DFT results

* CaPd3O4 (Pm-3n): PBE ρ_calc 7.14 g/cm^3, E_hull (compound itself excluded from the hull) -92 meV per atom, cohesive energy per atom 4.36 eV per atom, DOS(EF) 0.15 per eV per atom
* Ho₃SbO₃ (C2/m, monoclinic), pH: 7: a Pourbaix diagram (r²SCAN, with tabulated energies of ions and oxides) Pourbaix decomposition energy at pH 7 and 1.23 V 1.89 eV per atom, proportion of atoms other than O and H forming aqueous or gaseous species at 1.23 V and pH 7 50 %, V(O-containing solid products)/V(parent) at pH 7, E = 1.23 V 0.6
* RbLi2YF6 (P21/m): r2SCAN compression modulus 56 GPa
* β-tellurium trioxide: r2SCAN formation enthalpy -0.93 eV per atom [experiment: formation enthalpy -348 kJ/mol (298 K)]
* InSc₂N₃ (I4/mmm, tetragonal), uniaxial ε_[001] = +2.4%, ε⊥ = 0: PW91 theoretical smallest direct gap 0.583 eV
* 20 µm wurtzite AlGaN₂ layer with a doping concentration of 1.2×10¹⁶ cm⁻³: VASP (mBJ) V_(BR) 5850 V, E_crit 5.41 MV/cm, log₁₀ tunnelling current density at breakdown -7.06 A/cm², electron drift velocity vn at electrical breakdown 0.698 10⁷ cm/s
* HfCu₄S₄ (P4̄3m, cubic): r2SCAN ρ_calc 5.69 g/cm^3, E_hull (compound itself excluded from the hull) 66 meV per atom, cohesive energy per atom 4.44 eV per atom
* Ti₂DyLiO₆ (Pmc2₁, orthorhombic): r2SCAN static dielectric constant 29.6
* CrLi₄Cl₆F (F4̄3m, cubic): r²SCAN+U theoretical lowest direct bandgap 2.77 eV
* GaAs: GaAs with 1 B and 2 H added, and 1 Ga removed, in charge state −2, structure dc8f55: our DFT code (PBEsol) E_rel (start = 0) -0.11 eV
* BeSrSiO₄ (P6₃, hexagonal): PBE net magnetic moment μ 0.00 μB per atom
* Ge₃HfTi₂O₉ (P4mm, tetragonal): SevenNet-0 (machine-learned potential) formation enthalpy -2.26 eV per atom
* Ga3(AsO4)(PO4)2 (I-4): r2SCAN ρ_calc 3.25 g/cm^3, E_hull (compound itself excluded from the hull) 12 meV per atom, cohesive energy per atom 4.98 eV per atom
* zirconium nitride fluoride (P2₁/m, monoclinic): r²SCAN+rVV10 ρ_calc 5.44 g/cm^3, cohesive energy per atom 6.75 eV per atom
* potassium trichloride (P2/m, monoclinic): HSE06 theoretical energy band gap 3.18 eV
* Sb4Se3Te3 (Cm), sheet, 1 layer: SevenNet-l3i5+D3(BJ) (machine-learned potential) energy of cleavage 0.43 J/m²
* Tl2HfO2F2 (I4/mmm): DD-r²SCANH with spin-orbit coupling difference between the lowest direct and fundamental band gaps (E_dir − Eg) in DD-r2SCANH 0.02 eV
* GeBiSbS4 (R3m): LDA (remark: doubtful: the gap is so narrow that the bands may be inverted) orientationally averaged effective hole mass (harmonic average) 0.264 mₑ
* VCsS₂ (Immm, orthorhombic): r²SCAN+rVV10 maximum local moment m_max 1.27 μB, Js 0.00 T, energy advantage of parallel spin alignment over the best alternative arrangement -73.3 meV per magnetic atom
* NaLi2GaP2 (I-42d): r²SCAN+rVV10 ρ_calc 2.59 g/cm^3, E_hull (compound itself excluded from the hull) 78 meV per atom, cohesive energy per atom 3.04 eV per atom
* BAlN2 (P3m1): PBEsol second-order elastic constant C33 640.1 GPa, second-order elastic constant C44 120.3 GPa, ν_VRH 0.261, Vickers hardness HV from an empirical formula 21.71 GPa, speed of sound (longitudinal, polycrystalline) 11.55 km s⁻¹, shear sound speed (polycrystalline) 6.571 km s⁻¹
* AsTeI (P3m1), gap: HSE06, wavelength: 589, thickness: 500: r²SCAN+rVV10 with independent particles and HSE06's gap, at long wavelengths long-wavelength refractive index (IPA) 3.99, long-wavelength birefringence in the independent-particle approximation 0.484
* SiF4 (I-43m): r²SCAN+D4 ρ_calc 2.35 g/cm^3 [experiment: density 2.18 g/cm³]
* pentlandite nonacobalt octasulfide: PBEsol+DMFT at 600 K with a fixed double counting, paramagnetic charge gap of the paramagnetic DMFT solution 0.0 eV, mass renormalisation factor within DMFT 1.4, DMFT-calculated electronic heat capacity coefficient per f.u. 18.0 mJ/(mol K²), largest DMFT instantaneous on-site magnetic moment (z component) 1.45 μB, DMFT long-time local moment along one axis in the paramagnetic state, maximum over sites 0.1 μB [experiment: band gap 0 eV (metallic, no gap)]